First-principles data

- Cu$_3$Al (space group #47): DFT-r2SCAN volume 12 Å³ per atom
- ZrZnSn$_2$ (space group #123), pressure: 1.5 GPa: MS-PBEl volume 21 Å³ per atom
- K$_3$As$_7$ (space group #36): DFT-r2SCAN volume 35 Å³ per atom
- KHgSnBr$_5$ (space group #15): r2SCAN+rVV10 volume 36 Å³ per atom
- Sb8Se3S9 (space group P-1): r2SCAN+rVV10 volume 25 Å³ per atom
- BaMn$_2$Sb$_2$ (space group #69): DFT-PBEsol volume 25 Å³ per atom
- NaCdInS3 (space group Cm): DFT-HSE06 volume 27 Å³ per atom
- CdBeSSe (space group #160): PET-OMat-S (machine-learned potential) volume 22 Å³ per atom
- La3CuSnSe7 (space group P63), +2.4% biaxial strain in the (0001) plane: DFT-PBEsol volume 26 Å³ per atom
- CdZn$_5$Se$_3$Te$_3$ (space group #156): DFT-r2SCAN volume 27 Å³ per atom
- MgRuCuSn (space group #216): rev-vdW-DF2 volume 16 Å³ per atom
- Zr$_3$Pd$_2$Zn (space group #99): DFT-r2SCAN volume 19 Å³ per atom
- MoTaNb$_2$C$_2$ (space group #156): DFT-PBEsol volume 13 Å³ per atom
- YLuH$_2$O$_2$S$_2$ (space group #6), under biaxial strain of +1.2% in the (001) plane: DFT-r2SCAN volume 15 Å³ per atom
- MgSn$_2$O$_3$ (space group #62): HSEsol volume 15 Å³ per atom
- AuAg$_3$ (space group #139), under biaxial strain of -3% in the (001) plane: DFT-r2SCAN volume 17 Å³ per atom
- Ca$_4$Ir$_2$Zn$_3$ (space group #12): DFT-r2SCAN volume 23 Å³ per atom
- Ag$_2$CdSiO$_4$ (space group #82): DFT-r2SCAN volume 13 Å³ per atom
- CoNi$_3$GeSi$_3$ (space group #6): PET-OMat-S (machine-learned potential) volume 12 Å³ per atom
- HfTaCo$_2$ (space group #63): DFT-r2SCAN volume 15 Å³ per atom
- Li$_2$O (space group #225): WC volume 8 Å³ per atom; vs expt.: volume = 8.26 Å³/atom (diffraction)
- Cs3AuPb4 (space group Pmmn): DFT-r2SCAN volume 46 Å³ per atom
- NaSrCaF5 (space group P212121): DFT-r2SCAN volume 14 Å³ per atom
- Cd$_3$In (space group #221): SevenNet-l3i5 (machine-learned potential) volume 24 Å³ per atom